NaHoP4O12 in P21/c was studied in DFT-r2SCAN (remark: 4f levels left out), where its E above hull equals 0.0 meV atom⁻¹ and its ρ_calc equals 3.73 g/cc.
the zirconium zinc germanide ZrZn₂Ge₂ in Cmcm was studied in r²SCAN+rVV10, where its average volume per atom equals 16 Å³ per atom.
Within DFT-r2SCAN, the La-Mg-Ag compound LaMg₇Ag₅ in Imm2 is found to have a CIELAB lightness of 88, an a* value of -2, a b* coordinate in CIELAB colour space of 9 and a chroma C* of 9.
Within DFT-r2SCAN, the Dy-Ga compound DyGa₃ in R-3m is found to have an absorptive part of the interband relative permittivity at 0.5 eV of 104, an absorptive part of the interband relative permittivity at 0.75 eV of 73, an absorptive part of the interband relative permittivity at 1 eV of 49, an absorptive part of the interband relative permittivity at 1.25 eV of 50, an absorptive part of the interband relative permittivity at 1.5 eV of 50 and an absorptive part of the interband relative permittivity at 2 eV of 34.
Within optB86b-vdW, Zn₃SSe₂ in Cc (remark: doubtful: it includes the strain energy of another functional's geometry) is found to have a ΔHf of -0.7 eV/atom.
Pb3W2N6 in I4/mmm (on the lattice of Ca3W2N6) was studied in DFT-r2SCAN, where its DOS near EF (about ±0.4 eV) equals 0.112 states/eV per atom.
Within DFT-HSE06, Y2MgTe3 in R-3c is found to have a calculated band gap in the presence of spin-orbit coupling of 0.00 eV.
Cmcm TiSi2(010) on R-3m Sb2Te3(0001) was studied in r²SCAN+rVV10, where its shortest interfacial contact distance equals 2.70 Å and its interface dipole potential step ΔV equals -0.64 eV.
K8Ni3H12Br2 in Pm-3m was studied in DFT-r2SCAN, where its ΔHf equals -0.5 eV/atom.
Within DFT-r2SCAN, Sc6SiSe5 in C2/m is found to have a modulus of rigidity of 51 GPa and a Young's modulus of 127 GPa.
Within DFT-PBEsol, Sn₃Ge₃SeS₃Te₂ in P1 (ordered P1 structure with 38% unlike-atom pairs) is found to have an average volume per atom of 24 Å³ per atom.
A (302)-oriented surface of monoclinic LaPt₂Ge₂ in P2₁/c was studied in DFT-r2SCAN, where its workfunction equals 4.0 eV.
Within DFT-r2SCAN, FeRh5Ir6 in Immm is found to have an average volume per atom of 14 Å³ per atom.
Within PBEsol+U, Ni2SiO4 in Fd-3m is found to have a highest LO frequency of the IR-active modes of 920 cm⁻¹.
C₈H₈ClCuN₂ in P-1 was studied in r²SCAN+rVV10 shifted to the HSE06 gap, where its refractive index in the long-wavelength limit equals 1.78, its electronic part of the relative permittivity (εel) equals 3.18, its real part of the complex refractive index at 589 nm equals 1.83, its birefringence Δn at long wavelengths equals 0.370, its Δn at 589 nm equals 0.408 and its Abbe no. equals 25.
Within r²SCAN+rVV10, Pm-3m PdCu3(110) on Fm-3m PbSe(110) (remark: this method failed a lab check: work of separation) is found to have a work of interfacial separation of 1.70 J/m².
Ba₂OTe in P4/nmm was studied in r²SCAN+rVV10, where its ΔHf equals -2.5 eV/atom.
TiVCSi in P-3m1 (-1.6% uniaxial strain parallel to [0001]) was studied in DFT-PBEsol, where its DOS near EF (about ±0.2 eV) equals 0.418 states/eV per atom, its E(ε) − E(0) equals 2.534 meV atom⁻¹ and its uniaxial stress (+ tensile, − compressive) equals -4.579 GPa.
Sc₅GeBi₄ in I4/m was studied in r²SCAN+rVV10, where its DOS at EF with SOC equals 0.23 per eV per atom.
Within HSE06+D3, C₅H₁₁NO₅ in Cc (pressurized to 4 GPa) is found to have an average volume per atom of 7 Å³ per atom. In the lab, C5H11NO5 (Cc) at ambient pressure shows a volume of 8.36 Å³/atom (122 K, diffraction).
amorphous Zr83Hf17 oxide was studied in r²SCAN+rVV10 (remark: a learned potential made the glass), where its density d equals 6.09 g/cc.
A statistically disordered mixed crystal of Ge₀.₉₂₉Si₀.₀₇₁O₂ in P4₂/mnm was studied in DFT-r2SCAN, where its ΔHf equals -1.9 eV/atom.
P-6m2 ZrTe(10-10) on Pm-3m TmMg(100) was studied in r²SCAN+rVV10, where its work of interfacial separation equals 1.88 J/m², its shortest interfacial contact distance equals 3.26 Å and its V_CPD equals 1.39 eV.
Substitutional Cr on the Ge site (CrGe) in ordered GeSe₀.₇₅S₀.₂₅ in P-1 (2i site at (0.24, 0.62, 0.62)) was studied in r²SCAN+rVV10 with HSE06 band edges, where its number of unpaired electrons in the +1 charge state equals 3, its number of unpaired electrons in the 0 charge state equals 4 and its number of unpaired electrons in the -1 charge state equals 5.